MgCu2 (Fd-3m): theory against experiment

Volume
- calculated, revTPSS: 13.95 Å³/atom
- calculated, rVV10: 14.68 Å³/atom
- calculated, DFT (PBE): 14.57 Å³/atom
- calculated, r²SCAN+D3: 13.69 Å³/atom
- calculated, DFT (PBEsol): 13.94 Å³/atom
- calculated, PET-MAD-S 1.6 (machine-learned potential): 14.03 Å³/atom
- calculated, MACE-MPA-0 (a learned potential that was trained on PBE), at its own relaxed structure and not DFT's: 14.57 Å³/atom
- calculated, PBE0: 14.71 Å³/atom
- calculated, DFT (r2SCAN): 14.03 Å³/atom
- calculated, MACE-MPA-0 (machine-learned potential): 14.57 Å³/atom
- calculated, r²SCAN-L: 14.23 Å³/atom
- calculated, RPBE: 15.08 Å³/atom
- calculated, DFT (LDA): 13.34 Å³/atom
- calculated, WC: 14.01 Å³/atom
- expt.: 14.42 Å³/atom (diffraction)

Formation energy
- calculated, hybrid DFT (HSE06): -0.13 eV/atom
- calculated, AM05: -0.117 eV/atom
- calculated, RPBE: -0.146 eV/atom
- calculated, DFT (PBEsol): -0.135 eV/atom
- calculated, revPBE+D3: -0.112 eV/atom
- calculated, PET-OMATPES (a learned potential that was trained on r²SCAN), at its own relaxed structure and not DFT's: -0.137 eV/atom
- calculated, MACE-MPA-0 (a learned potential that was trained on PBE), at its own relaxed structure and not DFT's: -0.144 eV/atom
- calculated, DFT (r2SCAN): -0.126 eV/atom
- calculated, PBE0: -0.125 eV/atom
- calculated, SCAN: -0.185 eV/atom
- calculated, optB88-vdW: -0.162 eV/atom
- calculated, DFT (PBE): -0.149 eV/atom
- calculated, PET-OMat (a learned potential that was trained on PBE), at its own relaxed structure and not DFT's: -0.141 eV/atom
- calculated, LAK: -0.099 eV/atom
- expt.: -33.9 kJ/mol, or -0.117 eV/atom (formation enthalpy, MgCu2 type (C15), 298 K)
- expt.: -33.55 kJ/mol, or -0.1159 eV/atom (formation enthalpy, calorimetry)

Heat capacity at 300 K
- calculated, PET-OMAD-S (machine-learned potential): 72.09 J/(K mol MgCu2)
- calculated, DFT (PBEsol): 72.48 J/(K mol MgCu2)
- expt.: 73.47 J/(mol K) (heat capacity, 291 to 373 K, mean over 18-100 C)
- expt.: 73.41 J/(mol K) (heat capacity, 290 to 373 K, mean over 17-100 C)
- expt.: 72 J/(mol K) (heat capacity, 298 K)

C12
- calculated, PET-OMAD-S (machine-learned potential): 72.54 GPa
- calculated, DFT (r2SCAN): 91.3 GPa
- calculated, DFT (PBEsol): 80.64 GPa
- expt.: 71.7 GPa

Density
- calculated, DFT (LDA): 6.247 g/cm³
- calculated, DFT (r2SCAN): 5.97 g/cm³
- calculated, DFT (PBE): 5.76 g/cm³
- calculated, DFT (PBEsol): 6.013 g/cm³
- calculated, r²SCAN+rVV10: 6.03 g/cm³
- expt.: 5.76 g/cm³ (single crystal, 298 K)
- expt.: 5.7924 g/cm³ (single crystal, 200 K)

Resistivity at 300 K
- calculated, phonons alone in r²SCAN, at 300 K: 4.67 μΩ cm
- calculated, DFT (r2SCAN): 4.67 μΩ cm
- calculated, DFT (PBEsol): 4.595 μΩ cm
- expt.: 5.15 μΩ cm